Simulation summary

| formula | space group | system | theory | remark | result | experiment |
|---|---|---|---|---|---|---|
| SrWON2 | P1 | Mn-for-W substitution (Mn_W), Wyckoff position 1a (0.1, 0.16, 0.61) | HSE06 | further charges may be stable | charge-state transition level (−/2−) referenced to the VBM 0.66 eV; charge-state transition level (−/2−) under the CBM 0.75 eV | - |
| KCuTeS3 | Cmcm | - | r2SCAN shifted to the HSE06 gap | - | calculated excess of the optical onset over the energy gap 0.33 eV; absorption threshold for vertical transitions at α = 10 μm⁻¹ 0.85 eV; ideal solar cell efficiency for a 0.5 μm thick absorber with direct absorption only 8.0 % | - |
| (0001)-oriented SrCu surface | P6_3/mmc | - | RPBE | on (0001), next to Cu and Sr | DFT-RPBE N2 dissociation barrier starting from the gas-phase molecule 1.81 eV; RPBE energy of N2 fragments coadsorbed on neighboring sites 0.77 eV; DFT-RPBE transition state energy for dissociative chemisorption of N2 1.806 eV | - |
| Fe7Co | P4/mmm | - | PBEsol | - | current-weighted MFP at room temperature 11 nm; net majority-spin polarisation of the electric current 18 % | - |
| CrRh2Pb | I4/mmm | - | revTPSS | - | volume 16 Å³/atom | - |
| Fm-3m rubidium bromide (100)/Fm-3m barium selenide (100) | - | - | r2SCAN+rVV10 with HSE06 band edges | - | VBM of RbBr relative to BaSe -2.22 eV; CBM of RbBr relative to BaSe 0.477 eV | - |
| C12H11I2N2ORh | P-1 | - | r2SCAN+rVV10 | - | C 2p PDOS per atom integrated over occupied states 2.7; centroid of the occupied C 2p PDOS (E_VBM = 0) -5.33 eV; O 2p PDOS per atom integrated over occupied states 4.4; centroid of the occupied O 2p PDOS (E_VBM = 0) -6.89 eV; I 5p PDOS per atom integrated over occupied states 5.5; centroid of the occupied I 5p PDOS (E_VBM = 0) -0.86 eV | - |
| RbNa6Hg4 | P-6m2 | - | r²SCAN | - | shortest Na–Hg distance 3.05 angstrom; smallest mercury–mercury separation d_min 3.17 angstrom; shortest Rb–Na distance 3.99 angstrom | - |
| Mn2RhPt9 | P4/mmm | - | r²SCAN | - | Mn-projected spin moment magnitude from a calculation with spin-orbit coupling 4.09 Bohr magnetons; Rh-projected spin moment magnitude from a calculation with spin-orbit coupling 0.99 Bohr magnetons | - |
| NiAs-type zirconium monotelluride | - | - | MS2 | - | electronic DOS in a window of about ±0.2 eV centered on the Fermi energy 0.382 states/eV per atom | - |
| Tl2RuBr2F4 | P-1 | - | r2SCAN shifted to the HSE06 gap | - | calculated excess of the optical onset over the energy gap 0.05 eV; absorption threshold for vertical transitions at α = 10 μm⁻¹ 1.77 eV; direct-transition absorption coefficient α(589 nm) 0.034 per μm; ideal solar cell efficiency for a 0.5 μm thick absorber with direct absorption only 21.0 % | - |
| WPt5 | P-62m | - | EAM (force field) | - | stiffness matrix element C44 25.48 GPa; νH 0.412; longitudinal sound speed in the polycrystalline material 3.735 km/s; vt (polycrystal) 1.441 km/s; Debye temperature from elastic constants 194.4 K | - |
| Be3ZnSeTe3 | Pm | (100) in-plane biaxial strain of +2%, no out-of-plane cell relaxation | GFN1-xTB (tight binding) | - | min. optical phonon freq. at Γ (imag. as negative) 65.64 cm-1 | - |
| SrMgIrGe2 | I-4m2 | - | r²SCAN | - | mean imaginary part of the interband dielectric function from 800 to 2500 nm 25 | - |
| Cd4Te3Se | R3m | Te-on-Cd antisite (Te_Cd), Wyckoff position 3a (0, 0, 0.74) | r2SCAN+rVV10 with HSE06 band edges | - | charge-state transition level (2+/+) referenced to the VBM 0.07 eV; charge-state transition level (2+/+) under the CBM 1.12 eV; charge-state transition level (+/0) referenced to the VBM 0.36 eV; donor ionization energy (+/0) 0.83 eV; acceptor ionization energy (0/−) 0.99 eV; charge-state transition level (0/−) under the CBM 0.20 eV | - |
| Ba2AuP | R3m | - | N12 | doubtful | total (electronic + ionic) dielectric constant 16 | - |
| C2/m tantalum diarsenide (100)/I-42d zinc germanium phosphide (110) interface | - | - | r2SCAN+rVV10 | this method failed a lab check: work of separation | ideal work of separation 1.44 J/m² | - |
| InI2 | Pnna | - | r2SCAN+rVV10 | - | electron density-of-states effective mass 0.44 m₀; NC (300 K) 7.2e+18 per cm³; energy separation to the next conduction band 0.17 eV; hole effective mass mh* 1.8 m₀; hole DOS mass mdh 3.2 m₀; VB effective density of states at room temperature 1.4e+20 per cm³ | - |
| Sr2(Se2O5)(SeO3) | P-1 | - | r²SCAN | - | single-crystal elastic constant C45 1.7 GPa; single-crystal elastic constant C46 -7.1 GPa; single-crystal elastic constant C56 -2.9 GPa | - |
| Y4AgGa12 | Im-3m | - | r²SCAN | - | σ_abs/V for a small spherical nanoparticle in water at λ = 400–700 nm 11 μm²/μm³; σ_abs/V for a small spherical nanoparticle in water at λ = 700–1350 nm 3.1 μm²/μm³ | - |
| kesterite AgCuZnSnSe4 | - | - | GW (G0W0 from HSE06) | - | VBM quasiparticle weight Z 0.74; quasiparticle weight at the conduction band minimum 0.78 | - |
| Sc6PtTe2 | P-62m | - | WC | - | electronic DOS in a window of about ±0.2 eV centered on the Fermi energy 1.261 states/eV per atom | - |
| magnesium gallium selenide | I-4 | - | HSE06 | - | calculated band gap Eg 3.0 eV | band gap = 2.96 eV (defect chalcopyrite-like, tetragonal, powder, 300 K, UV-Vis-NIR diffuse reflectance) |
| K2LiIrCl6 | I4/m | fixed Rb2LiIrCl6 cell | HSE12s | - | calculated band gap Eg 3.5 eV | - |